First-principles data

TiGe2 contact to diamond (100)
functional: r2SCAN with HSE06 band edges
remark: this method failed its lab check
electron Schottky barrier: 3.71 eV
hole Schottky barrier: 1.58 eV

PbSn2Si5 in P-42m, -2.25% [001] uniaxial strain
functional: PET-MAD-S 1.6 (machine-learned potential)
lowest optical-branch frequency at the BZ center (negative for an imaginary mode): 56.91 cm^-1

Cr3Ti4P6O24 in P-1
functional: r2SCAN+U
DOS effective mass m_d* of the conduction band: 15 m0
effective density of states in the conduction band at room temperature: 1.5e+21 cm^-3
ΔE to next CB (same spin): 0.25 eV
effective hole mass for density of states calculations: 18 m0
effective density of states in the valence band at room temperature: 1.9e+21 cm^-3
energy offset ΔE to the next same-spin valence band: 0.08 eV

Mo19O48 in P1
functional: r2SCAN+U
density ρ: 3.56 g/cc

Zn17Nd2 in R-3m
functional: r²SCAN
real part ε_1 of the complex permittivity for 633 nm light: 2.6
Im(ε) at 633 nm: 30

Ga4Se3S in Pmc21, two-dimensional (2D) nanosheet, 1-layer
functional: HSE06+D3
cleavage energy: 0.19 J/m²

Ruddlesden-Popper Ba2PbO4 in I4/mmm
functional: HSE
calculated smallest direct band-gap energy E_g,dir: 3.11 eV
calculated band gap including spin-orbit coupling: 2.42 eV
calculated SOC-corrected minimum direct gap: 3.10 eV
experiment: optical gap = 1.45 eV (from a Tauc plot, at an unstated temperature, by diffuse reflectance, on a powder)

Fe2GeS4 in Pnma
functional: r²SCAN
gravimetric heat capacity at constant volume (298 K): 0.506 J/g·K

TiN in P-6m2
functional: HSE
density of electronic states g(E) within roughly 0.2 eV on either side of the Fermi level: 0.124 states/eV per atom
spin polarization near E_F: -25.41 %
maximum spin magnetic moment on a single atom: 0.647 Bohr magnetons

IrRuZr6 in I4/mmm
functional: r²SCAN
volume-normalised absorption cross-section of a small spherical particle in water over 400–700 nm: 13 μm²/μm³
volume-normalised absorption cross-section of a small spherical particle in water over 700–1350 nm: 4.9 μm²/μm³

CuGaSe2 (110) (I-42d) covered by ZnSe (110) (F-43m)
functional: r2SCAN+rVV10
E_v(ZnSe) - E_v(CuGaSe2): -0.95 eV
experiment: the interface of ZnSe with CuGaSe2 (chalcopyrite): valence band offset = 0.6 eV (in size, XPS)

CuBiRbBr6 in P1
functional: r2SCAN+U+rVV10
energy above hull (E_hull): 56 meV atom⁻¹
density ρ: 4.46 g/cc
energy of formation including the spin-orbit interaction: -0.884 eV/atom

AgBaSb in P-6m2
functional: r2SCAN+rVV10
calculated smallest direct band-gap energy E_g,dir: 1.06 eV

ZnBeC2N4 in I-42d
functional: r2SCANh
formation energy from the elements: -0.35 eV/atom

InSc2S in R-3m, -1.5% [1-100] uniaxial strain
functional: LDA
density of electronic states g(E) within roughly 0.2 eV on either side of the Fermi level: 0.487 states/eV per atom
mean Fermi speed: 4.047 10⁵ m/s
strain energy per atom: 1.434 meV atom⁻¹
σ (uniaxial, tension positive): -1.607 GPa

Sc2RbCl6 in C2/m
functional: HSE
maximum magnitude of the atomic-sphere moment μ(Sc): 0.31 Bohr magnetons

amorphous Ge32Te20S48
functional: r2SCAN+rVV10
remark: a learned potential made the glass; this method failed its lab check; its conductivities tend to be low
κ_AF at 100 K: 0.142 W/m·K
κ_AF at 150 K: 0.156 W/m·K
κ_AF at 200 K: 0.163 W/m·K
κ_AF at 250 K: 0.167 W/m·K
κ_AF at 400 K: 0.172 W/m·K
κ_AF at 500 K: 0.174 W/m·K

Nb2AlC contact to GaN (000-1)
functional: r2SCAN with HSE06 band edges
remark: this method failed its lab check
electron Schottky barrier: 1.00 eV
hole Schottky barrier: 2.15 eV

Au2CoY8 in C2/m
functional: r²SCAN
average Bader volume per Y atom: 21.2 Å3
average Bader volume per Co atom: 40.6 Å3
average Bader volume per Au atom: 41.9 Å3

Pb2SO4F2 in C2/c, point defect Tl(Pb)
functional: r2SCAN with HSE06 band edges
ZPL position for electron capture by a center of charge 0: 4.17 eV
relaxation energy for electron capture in charge state 0: 1.45 eV
average vibrational quantum for electron capture by a centre of charge 0: 50 meV
S (Huang–Rhys, lower bound) for e⁻ capture at q = 0: 29.1
classical barrier height E_b for radiationless electron capture at defect charge 0: 1.28 eV
luminescence band maximum for radiative capture of an electron by the defect with charge 0: 2.72 eV

CsFe3(SeO3)2F6 in P-3m1
functional: r2SCAN with spin–orbit coupling
μ₀M_spin: 0.21 T

PuNBr in P4/nmm
functional: r2SCAN+rVV10
effective density of states in the valence band at room temperature: 1.8e+20 cm^-3
energy offset ΔE to the next same-spin valence band: 0.00 eV
ΔE to VB top of opposite spin: 1.33 eV

SnAg2SrSe2S2 in C2
functional: r2SCAN+rVV10 shifted to the HSE06 gap
calculated absorption threshold measured from the band-gap energy: 1.25 eV
photon energy at which the direct absorption coefficient reaches 10 μm⁻¹: 2.68 eV
α_direct at λ = 589 nm: 1.2 per μm
ideal solar cell efficiency for a 0.5 μm thick absorber with direct absorption only: 7.7 %

RbZn2HP2O8 in P-1, at a temperature of 300 K
functional: r²SCAN
cubic-to-harmonic force ratio in percent at classical thermal displacements: 15

Al4Pt2Rh in R-3m
functional: r²SCAN
reflectivity for light of wavelength 450 nm: 47 %
reflectivity for light of wavelength 550 nm: 60 %
reflectivity for light of wavelength 633 nm: 58 %
reflectivity for light of wavelength 650 nm: 57 %

Mn9Si2Ge in P-3m1
functional: GGA-PBEsol
net magnetic moment μ: 1.21 μ_B/atom

PtPd4Ti2 in C2/m
functional: r²SCAN
electronic density of states at the Fermi level N(E_F): 0.43 per eV per atom

NaKS in Pnma
functional: r2SCAN shifted to the HSE06 gap
photon energy at which the direct absorption coefficient reaches 1 μm⁻¹: 3.66 eV
calculated absorption threshold measured from the band-gap energy: 0.05 eV
photon energy at which the direct absorption coefficient reaches 10 μm⁻¹: 4.50 eV
α_direct at λ = 589 nm: 0.00 per μm
ideal solar cell efficiency for a 0.5 μm thick absorber with direct absorption only: 0.7 %

InZr2 in P63/mmc
functional: GGA-PBEsol
B_0: 108 GPa

I4/mcm Mo5Si3(100) on R-3c IrF3(10-11)
functional: r2SCAN+rVV10
minimum interfacial distance: 1.98 Å

Li2Te (110) (Fm-3m) covered by Zr3GeO8 (101) (I-42m)
functional: r2SCAN+rVV10 with HSE06 band edges
E_v(Zr3GeO8) - E_v(Li2Te): -3.03 eV
E_c(Zr3GeO8) - E_c(Li2Te): -0.24 eV

In2O3 in C2/m
functional: r²SCAN
lowest optical-branch frequency at the BZ center (negative for an imaginary mode): 46.05 cm^-1
orientationally averaged electronic relative permittivity ε_r,∞: 4.490
long-wavelength refractive index n_∞ averaged over polarisation directions: 2.119
experiment: In2O3 (Ia-3): electronic permittivity = 3.95, refractive index = 2.05 (298 K, at photon energy near the band gap)